The measured ionization energy of uranium is 598 kJ/mol. The element neptunium has an ionization energy of 605 kJ/mol. The ionization energy of plutonium is 581 kJ/mol. Americium's ionization energy is 576 kJ/mol. The measured ionization energy of Cm is 578 kJ/mol. For Bk, the ionization energy is 598 kJ/mol.